monoclinic Pb$_{2}$Zn$_{2}$AsP$_{2}$Sb [C2, No. 5] by PET-MAD-S 1.6 (machine-learned potential) → bulk modulus B$_{0}$ 55 GPa
VO2F [Cc] by DFT-r2SCAN → E_above_hull 33 meV per atom, cohesive energy 5.42 eV/atom, mass per unit volume 3.47 g/cm^3
monoclinic C$_{11}$H$_{15}$ClN$_{2}$O$_{2}$ [P2$_{1}$/m, No. 11] by r2SCAN+rVV10 → m$_{e}$* at 3° from a 4.1 m0, b-axis electron effective mass 7.2 m0, electron effective mass at 3° from the normal to the ab plane 25 m0
tetragonal ZnRh$_{2}$Y$_{4}$ [P4/mmm, No. 123] by DFT-r2SCAN → calculated electronic band gap 0.00 eV
orthorhombic tantalum pentoxide [Pbam, No. 55] by DFT-r2SCAN → ω$_{LO}$,max 1025 cm⁻¹
rhombohedral perovskite mercury titanate [R$\bar{3}$c, No. 167] by DFT-r2SCAN → mean atomic volume 11.4 Å³ per atom
orthorhombic NbTiAs [Pnma, No. 62] by DFT-r2SCAN → N(E$_{F}$) 0.49 per eV per atom
NbN(10$\bar{1}$2) [P$\bar{6}$m2]/CuGaO$_{2}$(01$\bar{1}$2) [R$\bar{3}$m] by r2SCAN+rVV10 with HSE06 band edges (remark: this method failed a lab check: a barrier's change between two metals on one substrate) → Schottky barrier to the conduction band 0.322 eV, Schottky barrier to the valence band 2.12 eV
MgVTeO6 [P-31c] by DFT-r2SCAN → magnetic moment on the vanadium atom 0.78 Bohr magnetons
trigonal PtMnBa$_{2}$O$_{6}$ [P$\bar{3}$m1, No. 164] by r2SCAN+U → nearest-neighbour bond length d(Mn–O) 1.91 Å, nearest-neighbour bond length d(Pt–O) 2.02 Å, nearest-neighbour bond length d(Ba–O) 2.86 Å
orthorhombic U$_{4}$B$_{3}$C$_{5}$ [Pmm2, No. 25], uniaxial [100] strain of +3.6%, laterally clamped by rVV10+SOC → average DOS within approximately ±0.4 eV of the Fermi level 1.453 states/eV per atom
Ba3Pt8Ag [R3m] by DFT-r2SCAN → mean atoms-in-molecules (AIM) charge on Ba 1.26 e, mean atoms-in-molecules (AIM) charge on Pt -0.50 e, mean atoms-in-molecules (AIM) charge on Ag 0.25 e
rhombohedral strontium titanate [R$\bar{3}$c, No. 167], Sr-site La, at the defect's most favorable μ limit by r2SCAN with HSE06 band edges (remark: By its imaginary polar vibration the perfect crystal would distort at 0 K, and these numbers are for the undistorted form) → formation energy with the Fermi level at midgap -1.56 eV
rutile tin dioxide [P4$_{2}$/mnm, No. 136], under uniaxial strain of -0.8% in the [110] direction by DFT-HSE06 → mean atomic volume 11.9 Å³ per atom [experiment: unstrained SnO2 (P42/mnm): volume 11.92 Å³/atom (diffraction)]
rhombohedral Ru$_{3}$La$_{2}$Si [R$\bar{3}$m, No. 166] by DFT-r2SCAN → shear modulus of elasticity 37.2 GPa, elastic modulus 103 GPa, Poisson's ratio (μ) 0.38, mass per unit volume 9.14 g/cm^3, bulk modulus B 139 GPa, universal anisotropy index A^U 0.53
NaMgAs(101) [P4/nmm] grown on AlInP$_{2}$(100) [P$\bar{4}$m2] [zincblende (110)], fit 2 by r2SCAN+rVV10 → work of separation (WoS) 0.693 J/m², minimum distance across the interface d$_{min}$ 2.48 Å, interface dipole potential step ΔV -1.92 eV